DFT results

We ran DFT (r2SCAN) on LaY(AsO4)2 in I-4 (at 300 K) and found that its phononic part of the thermal conductivity for heat flow along the crystallographic a axis is 6.8 W m⁻¹ K⁻¹, its phonon thermal conductivity along b is 6.8 W m⁻¹ K⁻¹ and its lattice thermal conductivity κl in the c direction is 4.5 W m⁻¹ K⁻¹.

We ran r2SCAN+rVV10 on CsEuMgTe3 in Cmcm and found that its magnitude of ms(Eu) with SOC is 6.55 μ_B.

We ran DFT (r2SCAN) on Y3Ru4Ge13 in Pm-3n and found that its bulk modulus B is 120 GPa.

When La2BiInO7 in Imma is calculated with r2SCAN + spin-orbit coupling, the intrinsic σ/τ along the a axis at 900 K is 0.0013 ×10¹⁸ per Ω m s, the intrinsic electrical conductivity in the b direction divided by the relaxation time at 900 K is 0.00085 ×10¹⁸ per Ω m s and the undoped electrical conductivity over relaxation time along the c axis at 900 K is 0.00089 ×10¹⁸ per Ω m s.

We ran DFT (r2SCAN) on Ti2Ge in P63/mmc (remark: metallic, and in good metals electrons carry most of the heat) and found that its ratio of bulk to shear moduli (K/G) is 1.65, its longitudinal speed of sound is 6.45 km s⁻¹, its transverse sound velocity is 3.73 km s⁻¹, its Debye velocity is 4.14 km s⁻¹, its ΘD is 493 K and its theoretical minimum κL is 1.2 W m⁻¹ K⁻¹.

We ran DFT (r2SCAN) on ordered Sc0.25Al0.75N in Cm and found that its crystal density is 3.33 g cm⁻³, its decomposition energy (negative if stable) is 157 meV per atom and its E_coh per atom is 5.86 eV/atom.

When Ba2Cu7(AsO4)6 in P-1 is calculated with hybrid DFT (HSE06), the largest magnitude of the magnetisation integrated over one Cu-centred atomic sphere is 0.78 μ_B.

When Ra2LaOsO6 in Fm-3m is calculated with hybrid DFT (HSE06) (remark: not the ground state), the lowest zone-center optical phonon frequency (negative if imaginary) is 49.45 cm-1.

We ran r2SCAN+rVV10 on the (211) surface of BaS in Pm-3m (ending in half a plane of BaS over BaS, from the bulk band edges) and found that its surface electron affinity χ is 2.3 eV. Measurements on BaS (cubic, Fm-3m) find a surface electron affinity of 0.84 eV (800 K).

When SrNi3Ti4O12 in Im-3 is calculated with hybrid DFT (HSE06), the largest magnitude of the magnetisation integrated over one Ni-centred atomic sphere is 1.69 μ_B.

We ran r2SCAN+rVV10 on CaO(100) [Fm-3m] with an Ir(111) [Fm-3m] overlayer (remark: this method failed a lab check: work of separation) and found that its work of separation is 1.10 J/m^2.

When HfZrPd4In2 in P-6m2 is calculated with PET-MAD-S 1.6 (machine-learned potential), the lowest zone-center optical phonon frequency (negative if imaginary) is 53.69 cm-1.

We ran r2SCAN with HSE06 band edges on H_i in high-pressure clinoenstatite (magnesium metasilicate) in C2/c (in the growth that favours it most) (remark: further charges may be stable) and found that its E_form at the VBM (q = +1) is -2.08 eV and its E_form at the VBM (q = -1) is 6.95 eV.

When HfAuIn in F-43m is calculated with DFT (PBEsol), the calculated electronic band gap is 0.4 eV.

When MnNi3Te4 in P-43m is calculated with MS1 (remark: not the ground state), the net magnetization is 0.4 Bohr magnetons per atom.

When the (120) surface of CdZn4S5 in I-4 is calculated with DFT (r2SCAN), the surface ionization potential (IP) is 6.3 eV.

We ran r2SCAN+rVV10 on La3MgBi5 in P63/mcm and found that its Δa/a (%) per 1% ΔV/V is 0.32 and its percent expansion of the c axis for 1% volume expansion is 0.36.

When Y3RuPd2 in P4/mmm is calculated with DFT (r2SCAN), the mean atomic volume is 21 Å^3/atom.

When MnCu3 in I4/mmm is calculated with DFT (r2SCAN), the mean atomic volume is 12 Å^3/atom.

When strontium chloride (SrCl2) in R-3m is calculated with HSE06+D3, the mean atomic volume is 31 Å^3/atom. Measurements on SrCl2 (Fm-3m) find a volume of 28.23 Å³/atom (diffraction).

We ran DFT (r2SCAN) on Cu7S5SeTe in R3m and found that its formation energy from the elements is -0.2 eV/atom.

We ran r2SCAN+rVV10 on C2H16B9N in P21 and found that its E above hull is 172 meV per atom, its E_coh per atom is 4.16 eV/atom and its crystal density is 1.05 g cm⁻³.

We ran DFT (r2SCAN) on Co2RhPt9 in P4/mmm and found that its max. atomic-sphere spin moment ms is 2.33 μ_B.

We ran HSE06 + spin-orbit coupling on hole carriers in Sr2CaAl2As4 in C2/m and found that its 600 K Seebeck coefficient when doped to 1e+18 carriers per cubic centimeter is 600 uV/K, its 600 K Seebeck coefficient when doped to 1e+19 carriers per cubic centimeter is 404 uV/K, its 600 K Seebeck coefficient when doped to 1e+20 carriers per cubic centimeter is 216 uV/K and its 600 K Seebeck coefficient when doped to 1e+21 carriers per cubic centimeter is 68 uV/K.

We ran DFT (r2SCAN) on La2Co2In in Immm and found that its max. atomic-sphere spin moment ms is 1.49 μ_B.

We ran TASK on KLi2P in Pmmn (remark: doubtful) and found that its orientationally averaged effective hole mass (harmonic average) is 0.691 m₀.

We ran DFT (r2SCAN) on LaHfCo6B4 in Pmmm (remark: metallic, and in good metals electrons carry most of the heat) and found that its ratio of bulk to shear moduli (K/G) is 1.63, its longitudinal speed of sound is 6.55 km s⁻¹, its transverse sound velocity is 3.80 km s⁻¹, its Debye velocity is 4.22 km s⁻¹, its ΘD is 569 K and its theoretical minimum κL is 1.6 W m⁻¹ K⁻¹.

When DySCl in P21/c is calculated with DFT (r2SCAN) (remark: 4f levels left out), the E above hull is 0.0 meV per atom and the crystal density is 5.19 g cm⁻³.

When Ho3FeB7 in Cmcm is calculated with DFT (r2SCAN), the density of electronic states at εF is 0.19 per eV per atom.

We ran DFT (r2SCAN) on RbMnN2 in Cmce and found that its bulk modulus B is 44 GPa.

We ran hybrid DFT (HSE06) on La_Si in non-crystalline Si36.36O45.45N18.18 (remark: this method missed its lab check in oxides; a learned potential made the glass; HSE06 spreads holes too much in silica; only 3 of 6 sites gave a value) and found that its SD of vertical charge transition level from E_VBM across defect sites (q: -1 → 0) is 0.26 eV.

When In vacancy in ScInS3 in Cmc21 (in the growth that favours it most) is calculated with r2SCAN+rVV10 with HSE06 band edges, the E_form at the VBM (q = -3) is 6.15 eV.